Computed values

hexagonal HoAuSn intermetallic in P6_3mc, hexagonal; r²SCAN; σ_abs/V for a small spherical nanoparticle in water at λ = 400–700 nm: 9.9 μm²/μm³; σ_abs/V for a small spherical nanoparticle in water at λ = 700–1350 nm: 2.5 μm²/μm³
orthorhombic Y3ScIn intermetallic in Cmcm, orthorhombic; r²SCAN; ⟨V_Bader⟩(Y): 24.3 Å^3; ⟨V_Bader⟩(Sc): 24.8 Å^3; ⟨V_Bader⟩(In): 43.0 Å^3
CdZnSb2 in P21/m; r²SCAN; volume per atom: 29.5 Å³ per atom
La4Ti3O12 in R-3; r²SCAN; separation between the self-trapped electron level and the bottom of the conduction band: 1.24 eV; energy gain on self-trapping of an excess electron: 0.50 eV
tetragonal AgAu intermetallic in I4_1/amd, tetragonal; r²SCAN; lightness in the CIE L*a*b* color space: 95; a*: -10; b* value: 37; CIELAB chroma C*: 39
monoclinic Co2IrPd intermetallic in P2_1/m, monoclinic; PET-OMat-S (machine-learned potential); lowest optical phonon frequency at Γ (imaginary shown as negative): 59.72 cm-1
TiN(100)/Cu2CdSiS4(010); r2SCAN+rVV10; minimum distance across the interface d_min: 1.95 Å; interface dipole: -1.03 eV
SO2 in Aea2; rev-vdW-DF2; volume per atom: 17.3 Å³ per atom; vs experiment: volume 18.45 Å³/atom (143 K, diffraction)
trigonal KCrS2O8 in P-3, trigonal; r2SCAN+U shifted to the HSE06 gap; photon energy at which the direct absorption coefficient reaches 1 μm⁻¹: 5.08 eV; computed absorption onset energy minus bandgap: 0.05 eV; photon energy at which the direct absorption coefficient reaches 10 μm⁻¹: 5.34 eV; α_dir(589 nm): 0.00 per μm; ideal solar cell efficiency for a 0.5 μm thick absorber with direct absorption only: 0.0 %
tetragonal Pt12AgSn3 intermetallic in P4/mmm, tetragonal; r²SCAN; volume per atom: 16.1 Å³ per atom
ZnSiAs2 in R3m; PET-MAD-S 1.6 (machine-learned potential); volume per atom: 21.8 Å³ per atom
orthorhombic Ca2CoC2N2 in Ibam, orthorhombic; r²SCAN; electric field gradient (EFG) Vzz at calcium nuclei: 2.09 ×10²¹ V/m²; EFG asymmetry parameter η at the Ca site: 0.09; abs(CQ) for Ca: 2.06 MHz; position of the highest-frequency peak in the calcium NQR spectrum: 0.441 MHz; electric field gradient (EFG) Vzz at cobalt nuclei: -6.53 ×10²¹ V/m²; EFG asymmetry parameter η at the Co site: 0.01
Pd7ZnSb2Te2 in I4/mmm; r²SCAN; Pd 4d orbital occupancy per atom: 9.3; centre of gravity of the occupied Pd 4d states with respect to the Fermi energy: -3.00 eV; Zn 3d orbital occupancy per atom: 10; centre of gravity of the occupied Zn 3d states with respect to the Fermi energy: -6.89 eV; Sb 5s orbital occupancy per atom: 1.7; centre of gravity of the occupied Sb 5s states with respect to the Fermi energy: -9.55 eV
monoclinic FeSeO3F in P2_1/c, monoclinic, neutral Se-on-Fe antisite defect (SeFe), 48 atoms/cell; HSE06 (remark: not the ground state); computed largest gap near EF: 2.120 eV; computed ε(lowest unoccupied) − ε(highest occupied): 0.295 eV; total spin magnetic moment of the cell: 34 μ_B; largest local magnetic moment (spin contribution): 4.200 μ_B
tetragonal calcium aluminum oxide Ca3Al2O6 in I4/mmm, tetragonal; vdW-DF2; incompressibility: 132 GPa
tetragonal Zr8Rh3Cu intermetallic in P4/mmm, tetragonal; r²SCAN; average Rh Bader charge: -1.68 e; average Cu Bader charge: -1.21 e